Calculated properties

We ran r²SCAN with spin–orbit coupling on AgCa2ScTe4 [P2/m, #10] (remark: The undoped crystal's own electrons and holes change the coefficient by 10 μV/K or more up to 10¹⁹ per cm³ at 600 K and up to 10²⁰ at 900 K, and the second set's often at heavier doping and lower temperature too. Those values, of which some even have their sign reversed, hang on the gap, and on giving electrons and holes the same relaxation time. r2SCAN usually makes a gap too narrow. HSE06 gives these bands a gap of 0.77 eV) and found that its intrinsic S at 300 K is -8 μV K⁻¹, its intrinsic S at 600 K is -22 μV K⁻¹ and its intrinsic S at 900 K is -37 μV K⁻¹.

When MoO5P [P4/n, #85] is calculated with r²SCAN+U+rVV10, the T_MFA is 8.2 K and the TCW is 8.2 K. As measured, it has a Curie-Weiss temperature of -6 K (give or take 1, along c, from the magnetic susceptibility, on a single crystal).

We ran r²SCAN+U on CeO12Sr3Ti4 [Pm, #6] and found that its mean Bader basin volume V_Bader of Sr is 15.5 Å3, its mean Bader basin volume V_Bader of Ce is 17.0 Å3, its mean Bader basin volume V_Bader of Ti is 6.8 Å3 and its mean Bader basin volume V_Bader of O is 12.4 Å3.

We ran DFT-HSE06 on K2NdP2S7 [P21/c, #14] (remark: 4f levels left out) and found that its calculated electronic band gap is 3.30 eV.

When F12Fe4Zn [C2/m, #12] is calculated with r²SCAN+U, the number of electrons in occupied 3d states per Zn atom is 10, the centre of gravity of the occupied Zn 3d states with respect to the top of the valence band is -5.82 eV, the number of electrons in occupied 3d states per Fe atom is 5.8, the centre of gravity of the occupied Fe 3d states with respect to the top of the valence band is -5.38 eV, the number of electrons in occupied 2p states per F atom is 5.7 and the centre of gravity of the occupied F 2p states with respect to the top of the valence band is -5.13 eV.

We ran r²SCAN+rVV10 on Mg(10-10) (P63/mmc) grown on AlGaN2(010) (Pmc21) [wurtzite (10-10)] (remark: this method failed a lab check: work of separation) and found that its work of separation (WoS) is 2.25 J/m^2.

When Bi14Mo5O36 [C2, #5] is calculated with DFT-r2SCAN (remark: signs depend on the cell's orientation), the piezoelectric matrix element d14 (strain-charge form) is 7.4 pC/N, the piezoelectric matrix element d16 (strain-charge form) is 7.8 pC/N, the piezoelectric matrix element d21 (strain-charge form) is 4.2 pC/N, the piezoelectric matrix element d22 (strain-charge form) is 7.5 pC/N, the piezoelectric matrix element d23 (strain-charge form) is -2.4 pC/N and the piezoelectric matrix element d25 (strain-charge form) is -2.4 pC/N.

When O on F's site in ZnPtF6 [R-3] (in the growth that favours it most) is calculated with r²SCAN with HSE06 band edges, the defect formation energy with EF halfway between the VBM and CBM is 1.62 eV.

When Ag2Ga5Mg4 [P2/m, #10] is calculated with DFT-r2SCAN, the unscreened Drude plasma energy is 6.82 eV, the minimum principal-axis bare plasma energy ħω_p,min is 5.84 eV, the lowest plasmon energy is 12.00 eV, the quasi-static Q_LSPR (−ε1/ε2) at 633 nm is 1.2, the total solar absorptance of an opaque surface is 17 % and the luminous transmittance of a 10 nm thick film is 15 %.

We ran DFT-r2SCAN on Sc3AsSe2 [C2/m] and found that its partial DOS of Sc 3d states at EF per eV and Sc atom is 0.87, its partial DOS of As 4s states at EF per eV and As atom is 0.004, its partial DOS of As 4p states at EF per eV and As atom is 0.051 and its partial DOS of Se 4p states at EF per eV and Se atom is 0.065.

We ran DFT-r2SCAN on Ca2Ge4Ir3Pd [P-4m2, #115] and found that its bulk resistivity times mean free path along the axis where the product is largest is 29.0 ×10⁻¹⁶ Ω m².

When Ge6Ir7Mn4 [Im-3m, #229] is calculated with r²SCAN with spin–orbit coupling, the mL(Mn) with spins along the a direction is 0.024 μ_B and the mL(Ge) with spins along the a direction is 0.002 μ_B.

We ran r²SCAN+U on NiTiWO6 [P-31c] and found that its TCW is -25 K.

We ran DFT-r2SCAN on YFeCo3B [P6/mmm] and found that its ωp is 2.43 eV, its rms Fermi velocity ⟨v_F²⟩^(1/2) is 2.06 ×10⁵ m/s, its ρλ is 20.6 ×10⁻¹⁶ Ω m², its lowest plasma frequency ωp is 2.40 eV, its highest plasma frequency ωp in any direction is 2.48 eV and its product of resistivity and electron mean free path along the most favourable axis is 20.5 ×10⁻¹⁶ Ω m².

When the (103) surface of Bi2O2Te [I4/mmm] (ending in O over Bi) is calculated with DFT-r2SCAN, the out-of-plane displacement of outer oxygen atoms (positive away from the slab centre) is -0.19 Å.

We ran r²SCAN with spin–orbit coupling on n-type conduction in L12 Al3Lu (remark: The undoped crystal's own electrons and holes change the coefficient by 10 μV/K or more up to 10²¹ per cm³ at 300 K, up to 10²¹ at 600 K and up to 10²¹ at 900 K, and the second set's often at heavier doping and lower temperature too. Those values, of which some even have their sign reversed, hang on the overlap, and on giving electrons and holes the same relaxation time. r2SCAN can close a real gap. HSE06 gives these bands no gap) and found that its maximum power factor per unit relaxation time (PF/τ) at 900 K is 0.00061 ×10¹⁰ W/(m K² s).